According to DFT (r2SCAN), TaKAs₂ (space group I4̄2d) has a lowest q = 0 optical phonon frequency ν_opt (minus sign if imaginary) of 23.77 cm^-1.
At the PET-OMat-S (machine-learned potential) level, Al₂AuAgO₄ (space group P6̄m2) shows a lowest q = 0 optical phonon frequency ν_opt (minus sign if imaginary) of 59.12 cm^-1, an average lattice thermal conductivity at 300 K of 31.00 W m-1 K-1, a phonon thermal conductivity perpendicular to the c-axis at 300 K of 34.39 W m-1 K-1, a lattice thermal conductivity parallel to c (300 K) of 24.23 W m-1 K-1 and an orientation-averaged phonon thermal conductivity at 300 K for isotopically pure material of 31.21 W m-1 K-1.
According to SevenNet-0 (machine-learned potential), BiPd₁₂Y₂P (space group I4/mmm) has a lowest q = 0 optical phonon frequency ν_opt (minus sign if imaginary) of -100.8 cm^-1.
According to DFT (PBEsol), HfLa₂SrO₆ (space group R3) has a lowest q = 0 optical phonon frequency ν_opt (minus sign if imaginary) of 107.0 cm^-1, an ε∞ (isotropic average) of 4.391, a n_avg (long-wavelength limit, mean over directions) of 2.095 and an extraordinary minus ordinary refractive index of -0.056.
At the DFT (r2SCAN) level, perovskite-type Mn₄C (remark: doubtful) shows a lowest q = 0 optical phonon frequency ν_opt (minus sign if imaginary) of 107.5 cm^-1.
At the DFT (PBEsol) level, AlLu (space group Pm3̄m) (+0.8% [001] uniaxial strain) shows a lowest q = 0 optical phonon frequency ν_opt (minus sign if imaginary) of 242.2 cm^-1.
At the PET-OMAD-S (machine-learned potential) level, HgZn₂SbI₃ (space group Pm) shows a lowest q = 0 optical phonon frequency ν_opt (minus sign if imaginary) of 21.89 cm^-1.
At the DFT (r2SCAN) level, In4BAs5 (space group Imm2) shows a lowest q = 0 optical phonon frequency ν_opt (minus sign if imaginary) of 43.55 cm^-1.
Measurements on GaS (P63/mmc) find a thermal conductivity of 10 W/(m K) (single crystal, in the basal plane, 295 K, steady-state heat flow). At the rev-vdW-DF2 level, GaS (space group R3̄m) shows a lowest q = 0 optical phonon frequency ν_opt (minus sign if imaginary) of 71.49 cm^-1, an average lattice thermal conductivity at 300 K of 19.05 W m-1 K-1, a phonon thermal conductivity perpendicular to the c-axis at 300 K of 27.43 W m-1 K-1 and an orientation-averaged phonon thermal conductivity at 300 K for isotopically pure material of 19.97 W m-1 K-1.
According to PET-OMAD-S (machine-learned potential), YLu3Zr2P6 (space group Amm2) (-1.5% biaxial strain in the (010) plane) has a lowest q = 0 optical phonon frequency ν_opt (minus sign if imaginary) of 56.45 cm^-1.
According to DFT (PBEsol), PbScO₂Cl (space group I4mm) has a lowest q = 0 optical phonon frequency ν_opt (minus sign if imaginary) of -39.11 cm^-1, an ε∞ (isotropic average) of 5.381 and a n_avg (long-wavelength limit, mean over directions) of 2.320.
At the hybrid DFT (HSE06) level, AgAu₆ (space group P4/mmm) shows a lowest q = 0 optical phonon frequency ν_opt (minus sign if imaginary) of 49.48 cm^-1.
According to DFT (PBEsol), Ag2Zn2AlGaTe6 (space group P1) (at 3 GPa) has a lowest q = 0 optical phonon frequency ν_opt (minus sign if imaginary) of 24.59 cm^-1.
Measurements on unstrained SiC (moissanite, P63mc) find a refractive index of 2.69 (single crystal). Measurements on unstrained SiC (phase not stated) find an electronic permittivity of 6.65 (298 K). Measurements on unstrained SiC (α (4H or 6H)) find a size of the birefringence of 0.043 (single crystal, at 589 nm). According to DFT (PBEsol), 27R-SiC (+1.6% (0001) biaxial strain, out-of-plane dimension fixed) has a lowest q = 0 optical phonon frequency ν_opt (minus sign if imaginary) of 98.35 cm^-1, an ε∞ (isotropic average) of 7.276, a n_avg (long-wavelength limit, mean over directions) of 2.697 and an extraordinary minus ordinary refractive index of 0.030.
At the DFT (PBEsol) level, Nb2B (space group R-3m) shows a lowest q = 0 optical phonon frequency ν_opt (minus sign if imaginary) of -113.4 cm^-1.
Experimentally, BeO (P63mc) at ambient pressure has a thermal conductivity of 210 W/(m K) (300 K). Experimentally, BeO (bromellite, P63mc) at ambient pressure has a thermal conductivity of 370 W/(m K) (in the basal plane). Experimentally, BeO (wurtzite, P63mc) at ambient pressure has a thermal conductivity of 260 W/(m K). According to DFT (r2SCAN), beta-BeO (at 5 gigapascals) has a lowest q = 0 optical phonon frequency ν_opt (minus sign if imaginary) of 180.2 cm^-1, an average lattice thermal conductivity at 300 K of 226.0 W m-1 K-1, a phonon thermal conductivity perpendicular to the c-axis at 300 K of 177.6 W m-1 K-1, a lattice thermal conductivity parallel to c (300 K) of 322.9 W m-1 K-1 and an orientation-averaged phonon thermal conductivity at 300 K for isotopically pure material of 228.3 W m-1 K-1.
According to SevenNet-l3i5 (machine-learned potential), Sn₂GeSi₉ (space group P3m1) (+1.2% [0001] uniaxial strain) has a lowest q = 0 optical phonon frequency ν_opt (minus sign if imaginary) of 37.51 cm^-1.
At the PET-MAD-S 1.6 (machine-learned potential) level, InAlPdBa (space group R3m) (with the lattice vectors of BaPdZnIn) shows a lowest q = 0 optical phonon frequency ν_opt (minus sign if imaginary) of 77.11 cm^-1.
According to DFT-LDA, SnPb₃O₆ (space group R3̄) (at 6 gigapascals) has a lowest q = 0 optical phonon frequency ν_opt (minus sign if imaginary) of 58.40 cm^-1.
At the DFT (PBEsol) level, BaCa3Ge8 (space group R32) (-4.5% uniaxial strain along [0001], other dimensions held) shows a lowest q = 0 optical phonon frequency ν_opt (minus sign if imaginary) of -47.36 cm^-1.
According to vdW-DF2, Li2SiF6 (space group P-31m) has a lowest q = 0 optical phonon frequency ν_opt (minus sign if imaginary) of 164.6 cm^-1.
According to DFT-LDA, SnAu₄Ag (space group F4̄3m) has a lowest q = 0 optical phonon frequency ν_opt (minus sign if imaginary) of -60.51 cm^-1.
At the DFT (r2SCAN) level, Ag2ZnPbS4 (space group I-4) shows a lowest q = 0 optical phonon frequency ν_opt (minus sign if imaginary) of 30.82 cm^-1.
At the DFT (r2SCAN) level, Zn₃HfCd₂ (space group P4/mmm) (with the lattice vectors of Mg₂HfZn₃) shows a lowest q = 0 optical phonon frequency ν_opt (minus sign if imaginary) of 65.13 cm^-1.
At the HISS level, ordered KLiSe₀.₅Te₀.₅ (space group P4mm) (-2.4% [110] uniaxial strain) shows a lowest q = 0 optical phonon frequency ν_opt (minus sign if imaginary) of 80.06 cm^-1.
At the DFT-LDA level, Bi₂SnGa (space group Fm3̄m) shows a lowest q = 0 optical phonon frequency ν_opt (minus sign if imaginary) of 65.10 cm^-1.
At the DFT (PBEsol) level, PbHgCu₂S₂Se₂ (space group Fmm2) (remark: metallic, and in good metals electrons carry most of the heat; the lattice part leaves out scattering by electrons, so may be too high) shows a lowest q = 0 optical phonon frequency ν_opt (minus sign if imaginary) of 42.06 cm^-1, an average lattice thermal conductivity at 300 K of 2.206 W m-1 K-1 and an orientation-averaged phonon thermal conductivity at 300 K for isotopically pure material of 2.217 W m-1 K-1.
At the DFT (r2SCAN) level, PdInSb (space group Fmmm) shows a lowest q = 0 optical phonon frequency ν_opt (minus sign if imaginary) of 47.68 cm^-1.
According to DFT (PBEsol), CoIrW₂ (space group P4/mmm) has a lowest q = 0 optical phonon frequency ν_opt (minus sign if imaginary) of 115.5 cm^-1, a basal-plane ρe-ph at 300 K of 9.315 μΩ cm, a c-axis electron-phonon resistivity at 300 K of 13.46 μΩ cm, an EPC constant λ of 0.347 and a conduction-electron mean free path at 300 K of 9.095 nm.
At the PET-OMat-S (machine-learned potential) level, Al₂CuBa (space group R3̄m) shows a lowest q = 0 optical phonon frequency ν_opt (minus sign if imaginary) of 70.89 cm^-1.
According to DFT (PBEsol), SnNaKF₆ (space group P312) has a lowest q = 0 optical phonon frequency ν_opt (minus sign if imaginary) of 65.84 cm^-1, an ε∞ (isotropic average) of 1.884, a n_avg (long-wavelength limit, mean over directions) of 1.373 and an extraordinary minus ordinary refractive index of -0.017.
Measurements on unstrained TiMgO3 (geikielite (hexagonal), R-3) find a refractive index of 2.19 (mean index). At the DFT (PBEsol) level, geikielite (TiMgO₃) (+3% (112̄0) biaxial strain, out-of-plane dimension fixed) shows a lowest q = 0 optical phonon frequency ν_opt (minus sign if imaginary) of 197.4 cm^-1, an ε∞ (isotropic average) of 4.730 and a n_avg (long-wavelength limit, mean over directions) of 2.175.